First-principles data

Compound  Symmetry  System  observed  Theory  Result
monoclinic PbBiVO₅  C2/m  -  -  DFT-r2SCAN  crystallographic density Dx 7.46 g/cm3; decomposition energy ΔEd (compound minus competing phases) 9 meV atom⁻¹; cohesive energy (E_coh) 4.93 eV atom⁻¹
antifluorite potassium sulphide  -  -  -  HSEsol  calculated energy band gap 3.34 eV
tetragonal YbAgSb₂  P4/nmm  -  -  r²SCAN+rVV10  net magnetic moment μ 0.00 μB per atom
cubic Rb₂MgBeF₆  Fm3̄m  -  -  DFT-PBE  calculated smallest direct band-gap energy Eg,dir 7.02 eV
rhombohedral Na₂PbSnF₆  R3  -  -  DFT-r2SCAN  bulk modulus B0 23 GPa
HfSTe  -  neutral Te vacancy in a sheet, under +2.4% of biaxial strain in its plane, 36-atom cell  -  PW91  work function Φ 4.56 eV
tetragonal ordered Cd₀.₅Zn₀.₅O  I4₁/amd  -  -  DFT-PBEsol  N(E) within ~0.2 eV of EF 0.018 states/eV per atom
tetragonal PbBiO₂I (lead bismuth oxyiodide)  P4/mmm  -  PbBiO2I (alloy, I4/mmm): band gap = 2.2 eV (absorption edge in diffuse reflectance at ambient pressure)  DFT-HSE06  calculated energy band gap 1.81 eV